{"compound": "BaRhSbO6", "space_group": "P312", "method": "SevenNet-l3i5 (machine-learned potential)", "formation energy [eV/atom]": -1.50}
{"compound": "Sn2TeO6", "space_group": "P2_1/c", "system": "treated as non-magnetic", "method": "r²SCAN+rVV10", "formation energy [eV/atom]": -1.59}
{"compound": "NaFeAlH6", "space_group": "P312", "method": "r²SCAN", "formation energy [eV/atom]": -0.20}
{"compound": "CsPb2ScBr8", "space_group": "P-1", "method": "r²SCAN+rVV10", "formation energy [eV/atom]": -1.52}
{"compound": "HfNb3CN3", "space_group": "Amm2", "method": "SevenNet-l3i5 (machine-learned potential)", "formation energy [eV/atom]": -1.09}
{"compound": "fluorapatite (Ca5(PO4)3F)", "method": "r²SCAN", "formation energy [eV/atom]": -3.26, "experiment": "formation enthalpy = -13744 kJ/mol for Ca10(PO4)6F2, or -3.3916 eV/atom (apatite, 298.15 K)"}
{"compound": "Ag2Zn8Al", "space_group": "C2/m", "method": "r²SCAN", "formation energy [eV/atom]": 0.02}
{"compound": "wurtzite CdO", "space_group": "P6_3mc", "method": "HSE", "formation energy [eV/atom]": -1.02, "experiment": "CdO (monteponite, Fm-3m): formation enthalpy = -61.7 kcal/mol (298 K)"}
{"compound": "TiAlSi", "space_group": "Cmcm", "method": "r²SCAN", "formation energy [eV/atom]": -0.50}
{"compound": "CsRb5BaSi8O20", "space_group": "P1", "method": "r²SCAN", "formation energy [eV/atom]": -2.79}
{"compound": "Hf2ON2", "space_group": "P1", "method": "r²SCAN", "formation energy [eV/atom]": -2.40}
{"compound": "alpha-B2O3", "space_group": "P3_121", "method": "PBE0", "formation energy [eV/atom]": -2.47, "experiment": "formation enthalpy = -2.6383 eV/atom (hexagonal, 298 K)"}
{"compound": "Co3(AsO4)2", "space_group": "P2_1/c", "method": "r²SCAN+U", "formation energy [eV/atom]": -1.43, "experiment": "Co3(AsO4)2 (phase not stated): formation enthalpy = -1864.3 kJ/mol (298.15 K)"}
{"compound": "Fr2SrCdAt6", "space_group": "I4/m", "method": "r²SCAN+rVV10", "formation energy [eV/atom]": -1.25}
{"compound": "Ti6AlGe3", "space_group": "Cmcm", "method": "r²SCAN", "formation energy [eV/atom]": -0.60}
{"compound": "Ba8Ag2AuN", "space_group": "P2/m", "method": "r²SCAN", "formation energy [eV/atom]": -0.32}
{"compound": "FeRh5Ga6", "space_group": "Immm", "method": "r²SCAN", "formation energy [eV/atom]": -0.60}
{"compound": "Ba2Sr2Fe4O11", "space_group": "Cmmm", "method": "r²SCAN+U", "formation energy [eV/atom]": -2.30}
{"compound": "C6H24Br2N4O2", "space_group": "P2_1/c", "method": "r²SCAN+rVV10", "formation energy [eV/atom]": -0.41}
{"compound": "Ti2CrRu", "space_group": "Fm-3m", "method": "WC", "remark": "doubtful: it includes the strain energy of another functional's geometry", "formation energy [eV/atom]": -0.33}
{"compound": "K2MgHfSe4", "space_group": "P2/m", "method": "r²SCAN+rVV10", "formation energy [eV/atom]": -1.55}
{"compound": "AuSn2", "space_group": "R-3m", "method": "r²SCAN", "formation energy [eV/atom]": -0.04, "experiment": "AuSn2 (Pbca): formation enthalpy = -42.61 kJ/mol (solution calorimetry)"}
{"compound": "V3Re", "space_group": "Fm-3m", "method": "r²SCAN", "formation energy [eV/atom]": -0.31}
{"compound": "olivine-type BeAl2O4", "method": "r²SCAN", "formation energy [eV/atom]": -3.24, "experiment": "formation enthalpy = -2301.2 kJ/mol, or -3.4072 eV/atom (orthorhombic, 298 K)"}
{"compound": "GeSi8", "space_group": "P2_1/m", "method": "HSE", "formation energy [eV/atom]": 0.04}
{"compound": "Zr2SbSe6", "space_group": "C2/m", "method": "r²SCAN+rVV10", "formation energy [eV/atom]": -1.09}
{"compound": "8H hexagonal perovskite LiBa4Ta3O12", "method": "r²SCAN+D4", "formation energy [eV/atom]": -3.30}
{"compound": "Ag2In2GeSe6", "space_group": "Cc", "method": "PBE+D3", "formation energy [eV/atom]": -0.32}
{"compound": "Cr2ZrN4", "space_group": "Pbcn", "method": "r²SCAN", "formation energy [eV/atom]": -0.91}
{"compound": "MgInGaO4", "space_group": "R3m", "method": "r²SCAN", "formation energy [eV/atom]": -2.25}
{"compound": "RhSBr", "space_group": "P3m1", "method": "BEEF-vdW", "formation energy [eV/atom]": -0.52}
{"compound": "Rb2TlAgBr6", "space_group": "P2_1/c", "method": "r²SCAN+rVV10", "formation energy [eV/atom]": -1.17}